Simulation summary

Within HSE06 with spin–orbit coupling, hole carriers in Ag₃SeO₄F [P-43m, no. 215] is found to have a peak thermoelectric power factor per relaxation time at 300 K of 14 ×10¹⁰ W/(m K² s), a peak thermoelectric power factor per relaxation time at 600 K of 39 ×10¹⁰ W/(m K² s) and a peak thermoelectric power factor per relaxation time at 900 K of 52 ×10¹⁰ W/(m K² s).
AlZn₂Au₆ [C2/m, no. 12] was studied in r2SCAN meta-GGA, where its principal component of the electric field gradient at the zinc site equals 2.25 ×10²¹ V/m², its Zn quadrupolar asymmetry parameter η_Q equals 0.90, its Zn NQCC (absolute value) equals 6.63 MHz, its max. NQR freq. (Zn) equals 1.78 MHz, its principal component of the electric field gradient at the aluminum site equals -1.25 ×10²¹ V/m² and its Al quadrupolar asymmetry parameter η_Q equals 0.45.
Al₄AgCa [C2/m, no. 12] was studied in r2SCAN meta-GGA, where its volume-normalized absorption cross section of a small nanosphere in water (400–700 nm) equals 11 μm²/μm³ and its volume-normalized absorption cross section of a small nanosphere in water (700–1350 nm) equals 3.3 μm²/μm³.
PtAsO₄ [I4₁md, no. 109] was studied in r2SCAN meta-GGA, where its resistivity–mean free path product along the worst axis equals 118 ×10⁻¹⁶ Ω m².
Within r2SCAN meta-GGA, PtY₂P [Amm2, no. 38] is found to have an electron-phonon resistivity at 300 K of 29.2 micro-ohm cm.
Within r2SCAN meta-GGA, InIrRuTi [F-43m, no. 216] is found to have a plasma frequency of 0.97 eV, a Fermi velocity v_F (rms) of 2.96 ×10⁵ m/s and a λ × ρ_0 of 182 ×10⁻¹⁶ Ω m².
In₂ZnCa₃ [Cmmm, no. 65] was studied in r2SCAN meta-GGA, where its elastic stiffness C44 equals 38.8 GPa, its elastic stiffness C55 equals 39.6 GPa and its elastic stiffness C66 equals 4.7 GPa.
Ga₂Cu₉Y [I4₁/amd, no. 141] was studied in r2SCAN meta-GGA, where its net magnetization equals 0.00 Bohr magnetons per atom.
Within AM05, neutral interstitial lithium (Liᵢ) in AlY₃O₆ [R-3, no. 148] (supercell size: 40 atoms) (remark: doubtful) is found to have a net spin magnetic moment per cell of 0.400 μ_B and a largest single-site spin moment (m_max) of 0.036 μ_B.
Within r2SCAN+rVV10, PtMn₃S₈ [R-3m, no. 166] (at 600 kelvin) is found to have a lattice contribution to the thermal conductivity along a within one grain of size 100 nm of 9.8 W/mK, a κ_L ∥ b (within one 100 nm grain) of 9.8 W/mK and an intragrain lattice thermal conductivity along c for a grain size of 100 nm of 0.81 W/mK.
a BeO(10-10) (P6₃mc)/LaCuO₂(11-20) (R-3m) heterostructure, fit 2 was studied in r2SCAN+rVV10 with HSE06 band edges, where its valence-band edge of BeO above that of LaCuO₂ equals -2.13 eV and its conduction-band edge of BeO above that of LaCuO₂ equals 3.65 eV.
Within r2SCAN+rVV10 with HSE06 band edges, a LiI(110) (Fm-3m)/La₂O₃(0001) (P-3m1) heterostructure is found to have a valence-band edge of LiI above that of La₂O₃ of 0.78 eV and a conduction-band edge of LiI above that of La₂O₃ of 0.47 eV.
Cu₂SrS₂ [Fddd, no. 70] was studied in r2SCAN meta-GGA, where its n-type DOS effective mass equals 0.23 m₀, its effective density of states in the conduction band at 300 K equals 2.7e+18 per cm³, its energy offset of the second conduction band from the first equals 0.03 eV, its effective mass (holes) equals 0.64 m₀, its effective hole mass for density of states calculations equals 0.57 m₀ and its valence band effective density of states N_v at 300 K equals 1.1e+19 per cm³.
Within DFT (PBEsol), LaCu2In [Fm-3m] is found to have a volume per atom of 19.4 Å³ per atom. When LaCu2In (Fm-3m) is measured, the volume is 20.14 Å³/atom (diffraction).
Within r2SCAN meta-GGA, NbYB₄ [P6/mmm, no. 191] is found to have a reflectivity at 450 nm of 49 %, a reflectivity at 550 nm of 51 %, a reflectivity at 633 nm of 54 % and a reflectivity at 650 nm of 54 %.
Within r2SCAN+rVV10, Y₈Ge₃PTe₄ [R-3m, no. 166] is found to have a principal component of the electric field gradient at the germanium site of 0.94 ×10²¹ V/m², a Ge quadrupolar asymmetry parameter η_Q of 0.54, a Ge NQCC (absolute value) of 4.44 MHz, a max. NQR freq. (Ge) of 0.722 MHz, a principal component of the electric field gradient at the phosphorus site of 0.49 ×10²¹ V/m² and a P quadrupolar asymmetry parameter η_Q of 0.00.